DFT results

DFT-r2SCAN run on germanium (Ge) finished: mean linear thermal expansion at 300 K = 6.4 ppm/K, mean linear thermal expansion from 300 to 1000 K = 7.0 ppm/K, fully quasi harmonic thermal expansion at 300 K = 6.6 ppm/K, mean Gruneisen parameter at 300 K = 0.81, thermal pressure at 300 K = 1.3 MPa/K, zero point swelling = 0.38 % of volume; vs lab value: linear thermal expansion coefficient = 5.75 10⁻⁶/K (300 K, handbook value), Grüneisen parameter = 0.72 (at normal volume (V/V0 = 1))